First-principles data

r²SCAN gives Zn₂Ir₃Ge (#164) a density of 15.83 g/cm³, a cohesive energy of 4.95 eV/atom and a states at Fermi level of 0.18 per eV per atom. Experiment gives Cs (Im-3m) a volume of 110.45 Å³/atom (5 K, diffraction). PBE+D4 gives Cs (Fm-3m) a volume of 119.3 Å³/atom. r²SCAN gives PbTl₂Sc₆Y₃C₃ (#123) a volume of 20.4 Å³/atom. GGA-PBEsol predicts that Al2BAs3 (I-4m2) has a theoretical smallest direct gap of 0.814 eV. r²SCAN gives Pt₂LaB (#180) a theoretical band gap of 0.00 eV. When SrCl2 (Fm-3m) is measured, the static permittivity is 9.19 (298 K). GGA-PBEsol predicts that cubic strontium chloride has a static dielectric constant of 7.8. Measurements on Cu2SiS3 (Cc) find a band gap of 2.56 eV (powder). HSE06 gives monoclinic Cu₂SiS₃ a theoretical least direct gap of 2.51 eV. r²SCAN+rVV10 fit to orders, Monte Carlo gives Mn₃MgTe₄ (#43) (transition: Néel) a Néel temperature by the fit to orders of 278 K. GGA-PBE gives Hf₅Fe₂O₁₃ (#12) a density of 7.25 g/cm³ and a cohesive energy of 6.95 eV/atom. r²SCAN+rVV10, averaged at 300 K gives tetragonal CrRbF₃ perovskite a mean hole mass of 4.20 mₑ. r²SCAN+rVV10 predicts that vacancy-ordered double perovskite cesium hexabromopalladate(IV) has a density of 4.80 g/cm³ and a cohesive energy of 2.85 eV/atom. r²SCAN+rVV10 gives Ba2ThP2 (P-3m1) a formation energy of -1.27 eV/atom. r²SCAN predicts that ordered Hf₀.₅Zr₀.₅N (#194) has a density of 10.40 g/cm³, a cohesive energy of 7.38 eV/atom and a states at Fermi level of 0.061 per eV per atom. r²SCAN predicts that BiTl₂Pd₅ (#123) has a density of 13.09 g/cm³, an energy above competing phases of 131 meV/atom, a cohesive energy of 3.51 eV/atom and a states at Fermi level of 0.64 per eV per atom. GGA-PBEsol gives ZnAu₂Hf (#225) (remark: doubtful) a mean Fermi velocity of 7.277 10⁵ m/s. r²SCAN predicts that In₂Mg₂Ba (#139) has a share of sunlight that a flat surface absorbs of 43 %, a plasmonic quality −ε1/ε2 at 633 nm of 0.34, a reflectance at 633 nm of 61 %, a transmittance of daylight through a film 10 nm thick of 30 % and a contrast of the reflectance between polarisations at 633 nm of 3 points. GGA-PBE predicts that Sc₂Ni₃S₂ (#166) has a density of states within about 0.2 eV of the Fermi level of 0.473 states/eV per atom. GGA-PBEsol predicts that AlMo₂Nb (#131) (wavelength: 633, thickness: 10) has a least plasma energy over polarisations of 2.87 eV, a reflectance at 633 nm of 58 %, a plasmonic quality −ε1/ε2 at 633 nm of 0.00, a lightness L* of 80, a redness a* of 1 and a yellowness b* of -2. GGA-PBEsol gives L12 Al₃Li a phonon-limited resistivity at 300 K of 4.8 μΩ cm. r²SCAN+rVV10 predicts that PdRb₂H₃ (#71) has a density of 4.20 g/cm³, an energy above competing phases of 44 meV/atom, a cohesive energy of 2.46 eV/atom and a states at Fermi level of 0.14 per eV per atom. r²SCAN predicts that the point defect As(Te) (site 2 of 2) in Cd₅S₂SeTe₂ (#8) (1 in 6) (remark: doubtful: the moment doesn't fit the electron count, so bands are partly filled on this k-mesh) has a theoretical gap between filled and empty levels of 0.000 eV. r²SCAN gives Pb₅Ni₃K (#191) a net magnetic moment of 0.00 μB/atom. GW (G0W0@PBE) gives AlInS₃ (#8) (-2% uniaxial strain along [010]) a theoretical smallest direct gap of 2.702 eV. rVV10 gives a sheet of brucite H2MgO2 (P-3m1) (4 layers) a theoretical smallest direct gap of 3.411 eV.